{"formula": "LiAcI4", "sg": "C2/m", "xc": "r²SCAN+rVV10", "in-plane electron mass [mₑ]": 0.75, "electron density-of-states effective mass [mₑ]": 2.7, "conduction band effective density of states N_c at 300 K [cm^-3]": 1.1e+20, "energy of the next conduction band above the lowest one [eV]": 1.42, "hole effective mass [mₑ]": 1.4, "in-plane m_h* [mₑ]": 3.2}
{"formula": "a-SiLaAlON (25.9 at.% Si, 8.6 at.% La, 4.7 at.% Al, 38.9 at.% O and 21.9 at.% N)", "xc": "r²SCAN", "remark": "a learned potential made the glass", "formation energy per atom (ΔE_f) [eV atom⁻¹]": -2.401}
{"formula": "Hf3Te2", "sg": "I4/mmm", "case": "+3% uniaxial strain along [100]", "xc": "r²SCAN+D3(BJ)", "frequency of the lowest Γ-point optical mode (negative values denote imaginary frequencies) [cm-1]": 58.50}
{"formula": "LiAcOBr2", "sg": "P4/nmm", "xc": "r²SCAN", "mean Bader basin volume V_Bader of Li [Å³]": 4.2, "mean Bader basin volume V_Bader of Ac [Å³]": 22.8, "mean Bader basin volume V_Bader of O [Å³]": 13.9, "mean Bader basin volume V_Bader of Br [Å³]": 38.4}
{"formula": "CaMg4Au5", "sg": "P4/mmm", "xc": "r²SCAN", "mean atomic volume [Å³/atom]": 18.6}
{"formula": "ZnSnP4O12", "sg": "C2/c", "xc": "r²SCAN + spin-orbit coupling", "valence-band spin splitting [meV]": 0.00, "spin-splitting coefficient α_VB [eV Å]": 0.00, "spin-orbit-induced spin splitting in the conduction band [meV]": 0.00, "linear spin-splitting coefficient of the conduction band [eV Å]": 0.00}
{"formula": "tetradymite (Bi2Te2S)", "xc": "vdW-DF2", "mean atomic volume [Å³/atom]": 36.2, "measured": "volume 32.48 Å³/atom (diffraction)"}
{"formula": "Sr3Al2P4", "sg": "Pnnm", "xc": "r²SCAN+rVV10", "vibrational free energy F_vib at T = 50 K [meV per atom]": 39, "vibrational free energy F_vib at T = 100 K [meV per atom]": 37, "vibrational free energy F_vib at T = 200 K [meV per atom]": 21, "vibrational free energy F_vib at T = 298 K [meV per atom]": -4, "vibrational free energy F_vib at T = 600 K [meV per atom]": -122, "vibrational free energy F_vib at T = 1000 K [meV per atom]": -338}
{"formula": "GaPSe2S2", "sg": "P1", "case": "at 600 K", "xc": "r²SCAN+rVV10", "cutoff frequency for 50% of the phonon heat transport [cm-1]": 41, "cutoff frequency for 90% of the phonon heat transport [cm-1]": 82}
{"formula": "RbYBiH", "sg": "R3m", "xc": "r²SCAN", "theoretical E_g [eV]": 1.95}
{"formula": "Mg2Cd2SeTe3", "sg": "Fmm2", "xc": "PBEsol", "frequency of the lowest Γ-point optical mode (negative values denote imaginary frequencies) [cm-1]": 41.58, "average lattice thermal conductivity at 300 K [W/m-K]": 4.028, "isotropic average of the lattice thermal conductivity tensor at 300 K in the absence of isotopic disorder [W/m-K]": 4.098, "direction-averaged optical dielectric constant": 6.798, "n_∞ (orientational average)": 2.607}
{"formula": "Hf2Ti4TaNb2", "sg": "P-1", "xc": "r²SCAN", "44 component of the elastic stiffness tensor in Voigt notation [GPa]": 50.5, "55 component of the elastic stiffness tensor in Voigt notation [GPa]": 46.2, "66 component of the elastic stiffness tensor in Voigt notation [GPa]": 47.4, "14 component of the elastic stiffness tensor in Voigt notation [GPa]": -4.4, "15 component of the elastic stiffness tensor in Voigt notation [GPa]": 21.9, "16 component of the elastic stiffness tensor in Voigt notation [GPa]": -5.1}
{"formula": "monoclinic ZrO2", "case": "La replacing Zr", "xc": "HSE06", "remark": "the host may rearrange around La_Zr(+1); the host may rearrange around La_Zr(+2)", "transition level ε(+/2+) measured from the VBM [eV]": 0.28, "transition level ε(+/2+) measured down from the CBM [eV]": 4.93}
{"formula": "NaBiSTe", "sg": "R3m", "xc": "HSE06", "remark": "without LO-TO splitting", "top zone-centre optical mode [cm-1]": 204}
{"formula": "NiPtAs2", "sg": "P-3m1", "xc": "HSE06", "C13 [GPa]": 107.3, "C33 [GPa]": 263.4, "C44 [GPa]": 38.54, "Poisson's ratio ν_H in the Hill approximation": 0.377, "v_L (polycrystal) [km s⁻¹]": 4.429, "transverse elastic wave velocity in the polycrystal [km s⁻¹]": 1.968}
{"formula": "InSb2S4I", "sg": "C2/m", "xc": "r²SCAN+rVV10", "effective mass of electrons [mₑ]": 0.35}